W2CuAl (#47)
functional: EAM (force field)
atomic volume: 16.0 Å³ per atom

Y2ScAlS6 (#146)
functional: r2SCAN+D3(BJ)
atomic volume: 21.5 Å³ per atom

HfZr2Ir6Pt3 (#12)
functional: SCAN+rVV10
atomic volume: 15.0 Å³ per atom

MgHfAg4 (#65), at 1.5 gigapascals
functional: r2SCAN+SOC
atomic volume: 17.7 Å³ per atom

KCrN2 (#155)
functional: r²SCAN
atomic volume: 15.4 Å³ per atom

Ge3Si (R3m), +1% biaxial strain in the (0001) plane
functional: GFN1-xTB (tight binding)
atomic volume: 24.1 Å³ per atom

Ag9In2Ga (#123)
functional: r²SCAN
atomic volume: 17.9 Å³ per atom

KTb2CuS4 (Cmcm)
functional: r²SCAN
atomic volume: 22.9 Å³ per atom
expt.: volume 22.82 Å³/atom (diffraction)

Ca2FePt3Si4 (P-4m2)
functional: r²SCAN
atomic volume: 17.1 Å³ per atom

Y(NH3)Br3 (P-1)
functional: r2SCAN+rVV10
atomic volume: 20.8 Å³ per atom

LaRhGe (#109)
functional: PET-OMat-S (machine-learned potential)
atomic volume: 22.9 Å³ per atom

Hf3Rh2Cu (P4/mmm)
functional: r²SCAN
atomic volume: 17.0 Å³ per atom